pyrite-type NiS2 (Pa-3): theory against experiment

### Highest zone-center phonon (calculated without LO-TO splitting)
| source | value | notes |
|---|---|---|
| r²SCAN | 434.8 cm⁻¹ | calculated |
| PET-OMAD-S (machine-learned potential) | 387.4 cm⁻¹ | calculated |
| PBEsol | 398.3 cm⁻¹ | calculated |
| experiment | 490 cm⁻¹ | Raman |

### Volume
| source | value | notes |
|---|---|---|
| PBEsol | 14.02 Å³/atom | calculated |
| PET-MAD-S 1.6 (machine-learned potential) | 14.68 Å³/atom | calculated |
| LDA | 13.63 Å³/atom | calculated |
| PBE | 14.78 Å³/atom | calculated |
| PBE+U | 16.52 Å³/atom | calculated |
| r2SCAN+D3 | 15.05 Å³/atom | calculated |
| PBE0 | 15.78 Å³/atom | calculated |
| HSEsol | 15.11 Å³/atom | calculated |
| revTPSS | 14.74 Å³/atom | calculated |
| r2SCAN+D4 | 15.17 Å³/atom | calculated |
| BEEF-vdW | 15.55 Å³/atom | calculated |
| HSE06 | 15.79 Å³/atom | calculated |
| r²SCAN | 15.39 Å³/atom | calculated |
| optB86b-vdW | 14.66 Å³/atom | calculated |
| experiment | 15.24 Å³/atom | 135 K, diffraction |
| experiment | 15.32 Å³/atom | 295 K, diffraction |
| experiment | 15.33 Å³/atom | diffraction |

### Heat capacity at 300 K
| source | value | notes |
|---|---|---|
| PET-OMAD-S (machine-learned potential) | 68.43 J/(K mol NiS2) | calculated |
| PBEsol | 69.27 J/(K mol NiS2) | calculated |
| r²SCAN | 66.6 J/(K mol NiS2) | calculated |
| experiment | 70.6 J/(mol K) | heat capacity, 298 K |